Simulation summary

RuO2 (Pa-3, no. 205) by PBEsol+DMFT at 600 K => smaller of the magnetic-ion shares of the valence and conduction band edge states in DMFT, taken as 0 when no gap exists or a wide band sets it 0.0 %, electronic heat capacity coefficient by DMFT 9.3 mJ/(mol K²); vs experimental value: RuO2 (P42/mnm): Sommerfeld coefficient 5.13 mJ/(mol K²) (from 1.1 to 10 K, from the heat capacity, on a single crystal)
CaYTi2O6 (Imm2, no. 44), double counting: following, kelvin: 600 by PBEsol+DMFT at 600 K => smaller of the magnetic-ion shares of the valence and conduction band edge states in DMFT, taken as 0 when no gap exists or a wide band sets it 0.0 %, electronic heat capacity coefficient by DMFT 17 mJ/(mol K²)
Ni5ZnP (P4/mmm), double counting: fixed, kelvin: 600 by PBEsol+DMFT at 600 K with a fixed double counting => smaller of the magnetic-ion shares of the valence and conduction band edge states in DMFT, taken as 0 when no gap exists or a wide band sets it 0.0 %, electronic heat capacity coefficient by DMFT 14.0 mJ/(mol K²)
LuTi2Se4 (C2/m, no. 12), double counting: fixed, kelvin: 600 by PBEsol+DMFT at 600 K with a fixed double counting => smaller of the magnetic-ion shares of the valence and conduction band edge states in DMFT, taken as 0 when no gap exists or a wide band sets it 0.0 %, electronic heat capacity coefficient by DMFT 25.9 mJ/(mol K²)
Ti2CoNi (Fm-3m, no. 225), double counting: fixed, kelvin: 600 by PBEsol+DMFT at 600 K with a fixed double counting => smaller of the magnetic-ion shares of the valence and conduction band edge states in DMFT, taken as 0 when no gap exists or a wide band sets it 0.0 %, electronic heat capacity coefficient by DMFT 15.2 mJ/(mol K²)
spinel Ni3Se4, double counting: fixed, kelvin: 600 by PBEsol+DMFT at 600 K with a fixed double counting => smaller of the magnetic-ion shares of the valence and conduction band edge states in DMFT, taken as 0 when no gap exists or a wide band sets it 0.0 %, electronic heat capacity coefficient by DMFT 15.4 mJ/(mol K²)
KV4O8 (I4/m), double counting: following, kelvin: 600 by PBEsol+DMFT at 600 K => smaller of the magnetic-ion shares of the valence and conduction band edge states in DMFT, taken as 0 when no gap exists or a wide band sets it 0.0 %, electronic heat capacity coefficient by DMFT 117 mJ/(mol K²)
Co5S8 (F-43m, no. 216), double counting: fixed, kelvin: 600 by PBEsol+DMFT at 600 K with a fixed double counting => smaller of the magnetic-ion shares of the valence and conduction band edge states in DMFT, taken as 0 when no gap exists or a wide band sets it 0.0 %, electronic heat capacity coefficient by DMFT 36 mJ/(mol K²)
NiTa3S6 (P63/mcm, no. 193), double counting: fixed, kelvin: 600 by PBEsol+DMFT at 600 K with a fixed double counting => smaller of the magnetic-ion shares of the valence and conduction band edge states in DMFT, taken as 0 when no gap exists or a wide band sets it 0.0 %, electronic heat capacity coefficient by DMFT 36 mJ/(mol K²)
NaTi6Cl16 (P-3m1, no. 164), double counting: following, kelvin: 600 by PBEsol+DMFT at 600 K => smaller of the magnetic-ion shares of the valence and conduction band edge states in DMFT, taken as 0 when no gap exists or a wide band sets it 0.0 %, electronic heat capacity coefficient by DMFT 193 mJ/(mol K²)
YTi6Cl16 (Pnnm, no. 58) by PBEsol+DMFT at 600 K => smaller of the magnetic-ion shares of the valence and conduction band edge states in DMFT, taken as 0 when no gap exists or a wide band sets it 0.0 %, electronic heat capacity coefficient by DMFT 108 mJ/(mol K²)
orthorhombic CaMoO3, double counting: following, kelvin: 600 by PBEsol+DMFT at 600 K => smaller of the magnetic-ion shares of the valence and conduction band edge states in DMFT, taken as 0 when no gap exists or a wide band sets it 0.0 %, electronic heat capacity coefficient by DMFT 15.5 mJ/(mol K²)
CdTi2S4 (Fd-3m, no. 227), double counting: fixed, kelvin: 600 by PBEsol+DMFT at 600 K with a fixed double counting => smaller of the magnetic-ion shares of the valence and conduction band edge states in DMFT, taken as 0 when no gap exists or a wide band sets it 0.0 %, electronic heat capacity coefficient by DMFT 30.8 mJ/(mol K²)